Simulation summary

| crystal | symmetry | case | lab value | method | remark | enthalpy of formation [eV atom⁻¹] |
|---|---|---|---|---|---|---|
| Bi1 Mo2 O8 Rb1 | P-3m1 | - | - | DFT (r2SCAN) | - | -2.02 |
| chalcopyrite AgGaTe2 | - | - | formation enthalpy = -140.2 kJ/mol | hybrid DFT (HSE06) | - | -0.40 |
| Ce6PSe3S2 | C2/m | - | - | DFT (r2SCAN) | - | -2.19 |
| Mo3 S3 Se2 Te1 | P3m1 | - | - | DFT (LDA) | doubtful: it includes the strain energy of another functional's geometry | -0.79 |
| Al2 Ga1 In1 Mn4 | P4/mmm | 1/1 superlattice | - | DFT (LDA) | doubtful: it includes the strain energy of another functional's geometry | -0.07 |
| As2 In2 O7 Sr1 | R32 | - | - | DFT (r2SCAN) | - | -1.77 |
| Ga1 Sn5 | Cmmm | - | - | DFT (r2SCAN) | - | 0.22 |
| In1 Sb1 | Cmcm | - | In1 Sb1 (F-43m): formation enthalpy = -7.44 kcal/mol, or -0.161 eV/atom (298 K) | DFT (PBEsol) | - | -0.02 |
| Pd3 Rh1 V2 | Pmm2 | - | - | DFT (r2SCAN) | - | -0.30 |
| Bi1 Se1 Sn1 | Cm | - | - | r2SCAN+rVV10 | - | -0.25 |
| Ag1 S3 Sb2 Te1 | R-3m | - | - | r2SCAN+rVV10 | - | -0.16 |
| B3 Cs1 S5 | P1 | - | - | DFT (PBEsol) | - | -0.68 |
| Mg1 Pb2 S2 Se2 Sn1 | P2/m | - | - | hybrid DFT (HSE06) | - | -0.69 |
| Ge1 Se1 Sn1 Te1 | R-3m | R-3m-ordered, unlike-pair fraction 12% | - | DFT (PBEsol) | - | -0.25 |
| MgH2P2O6·4H2O | P-1 | - | - | r2SCAN+rVV10 | - | -1.58 |
| Br3 Cs1 I1 Rb3 | Amm2 | - | - | WC | doubtful: it includes the strain energy of another functional's geometry | -1.81 |
| Po6 Sm1 Th1 | Amm2 | - | - | r2SCAN+D4 | - | -0.92 |
| Mn1 Si2 W4 | P21 | - | - | DFT (r2SCAN) | - | -0.10 |
| C2 Ge1 Hf4 | Cmcm | - | - | DFT (r2SCAN) | - | -0.90 |
| C4 Hf8 N1 | R-3m | - | - | r2SCAN+SOC | doubtful: it includes the strain energy of another functional's geometry | -1.06 |
| Ca4 Mg3 | R-3 | - | - | BEEF-vdW | doubtful: it includes the strain energy of another functional's geometry | -0.05 |
| Li4 Np1 Te8 Y3 | R-3m | - | - | r2SCAN+rVV10 | - | -1.47 |
| Pt1 Ru7 | P4/mmm | - | - | WC | - | 0.08 |
| Ge1 Pd4 | P-1 | - | - | DFT (r2SCAN) | - | -0.34 |
| As2 Ca1 La1 Pd2 | P-3m1 | - | - | WC | doubtful: it includes the strain energy of another functional's geometry | -1.13 |
| Co8 Ir1 | I4/mmm | - | - | hybrid DFT (HSE06) | doubtful: it includes the strain energy of another functional's geometry | -0.12 |
| Ge3 Si1 | R-3 | - | - | DFT (r2SCAN) | - | 0.18 |
| RuNi7Ge4 | P-3m1 | - | - | DFT (PBEsol) | - | -0.31 |
| OsRuAl4 | Pmc21 | - | - | hybrid DFT (HSE06) | doubtful: it includes the strain energy of another functional's geometry | -0.66 |
| Ga1 Zr2 | I4/mcm | - | formation enthalpy = -160 kJ/mol (by direct synthesis calorimetry) | PET-OMATPES (a learned potential that was trained on r2SCAN), at its own relaxed structure and not DFT's | - | -0.53 |
| Mg1 Pt6 Si2 Zn3 | R3m | - | - | PET-OMAD-S (machine-learned potential) | - | -0.53 |
| F6 Rb1 Ru1 | R-3m | - | - | DFT (r2SCAN) | - | -2.39 |